{"compound": "half-Heusler NbIrGe", "space_group": "F-43m", "method": "r²SCAN", "static dielectric constant": 28.0}
{"compound": "high-temperature BaSiO3(001)/zircon-type NbBO4(110) interface", "method": "r2SCAN+rVV10", "work of separation [J/m²]": 0.52, "shortest distance across [Å]": 2.04, "interface dipole [eV]": -2.01}
{"compound": "Gd4MgIr", "space_group": "F-43m, No. 216", "system": "155Gd Mössbauer spectrum", "method": "r²SCAN", "mean isomer shift against a source in SmPd3 [mm/s]": 0.10}
{"compound": "EuGe2-type SrGe2", "method": "r²SCAN", "unscreened plasma energy of free electrons [eV]": 1.63, "least unscreened plasma energy over polarisations [eV]": 1.07, "lowest plasmon [eV]": 13.06, "sunlight absorbed by an opaque piece [%]": 56, "daylight through a 10 nm film [%]": 23, "width of hyperbolic range [eV]": 0.00}
{"compound": "Sc2Zn3Al3", "space_group": "Amm2", "method": "r²SCAN", "width of hyperbolic range [eV]": 0.00, "mean interband ε2 from 800 to 2500 nm": 40}
{"compound": "SrMnO2I", "space_group": "Cmcm, No. 63", "system": "temp. 600 K", "method": "r2SCAN+U", "median speed (heat carriers along the best direction) [km/s]": 3.4, "median lifetime (heat carriers along the best direction) [ps]": 0.97}
{"compound": "YbFeIn5", "space_group": "P4/mmm, No. 123", "method": "GGA-PBEsol", "remark": "not the ground state; 4f moments left out", "spin polarisation near the Fermi level [%]": -54.81, "largest spin moment on one atom [μB]": 1.651}
{"compound": "InBNAs", "space_group": "R3m", "method": "PET-OMat-S (machine-learned potential)", "volume [Å³ per atom]": 15.2}
{"compound": "santarosaite (CuB2O4)", "method": "r²SCAN", "formation energy [eV per atom]": -2.09}
{"compound": "ScAuP2Se6", "space_group": "P-31c, No. 163", "method": "MACE-MPA-0+D3(BJ) (machine-learned potential)", "lowest optical phonon at the zone centre (negative if imaginary) [cm⁻¹]": -47.91}
{"compound": "LaYSn", "space_group": "I4/mmm, No. 139", "method": "r²SCAN", "nearest neighbours (Y–Sn) [Å]": 3.25, "nearest neighbours (La–Sn) [Å]": 3.38}
{"compound": "Bi3AlSb2O11", "space_group": "Pc, No. 7", "method": "r²SCAN", "volume [Å³ per atom]": 12.5}
{"compound": "ScHfPd2Al4", "space_group": "Amm2", "method": "r²SCAN", "volume [Å³ per atom]": 16.9}
{"compound": "LaTaON2", "space_group": "P2_1/c, No. 14", "method": "r²SCAN", "static dielectric constant": 257.0, "experimental value": "LaTaON2 (alloy, C2/m): static permittivity = 200"}
{"compound": "Cu2VO3(AsO4)", "space_group": "Cm", "method": "HSE06", "sizes of the largest moments within atomic spheres (Cu) [μB]": 0.76}
{"compound": "GaN channel with an a-Sr0.6Be0.4O dielectric", "method": "dielectric-dependent PBE0", "remark": "a learned potential made the glass", "computed insulator gap [eV]": 5.511}
{"compound": "Mg3Fe3(PO4)4", "space_group": "P1, No. 1", "method": "HSE06", "computed band gap [eV]": 3.91}
{"compound": "La3Al3Si2", "space_group": "Cmcm, No. 63", "method": "r²SCAN", "nearest neighbours (Al–Si) [Å]": 2.48, "nearest neighbours (La–Al) [Å]": 3.12, "nearest neighbours (La–Si) [Å]": 3.15}
{"compound": "ErSi", "space_group": "Pnma, No. 62", "method": "r²SCAN", "density [g/cm³]": 7.79, "energy above competing phases [meV/atom]": -69, "states at Fermi level [per eV per atom]": 0.42, "experimental value": "density = 7.874 g/cm³ (FeB type, X-ray)"}
{"compound": "C91H9 glass (ρ = 2.375 g/cm³)", "method": "r2SCAN+rVV10", "remark": "a learned potential made the glass", "pressure [GPa]": 3.3}
{"compound": "Na2NbBr6", "space_group": "R-3, No. 148", "method": "r2SCAN+rVV10", "effective density of valence states at 300 K [per cm³]": 3.7e+20, "distance to the next valence band of its spin [eV]": 1.83, "distance to the valence top of the other spin [eV]": 1.79}
{"compound": "MgCu2-type ZrW2(110)/rhombohedral NdAlO3(10-14) interface", "method": "r2SCAN+rVV10", "remark": "this method failed a lab check: work of separation", "work of separation [J/m²]": 2.39}
{"compound": "Cs2SnBr3ClI2", "space_group": "Fmm2, No. 42", "method": "r²SCAN", "mean distance from Cl to its nearest neighbour [Å]": 2.477}
{"compound": "TiRu3O8", "space_group": "Immm, No. 71", "system": "temp. 300 K", "method": "r²SCAN", "median free path (heat carriers) [nm]": 60, "median speed (heat carriers) [km/s]": 3.9, "median lifetime (heat carriers) [ps]": 13}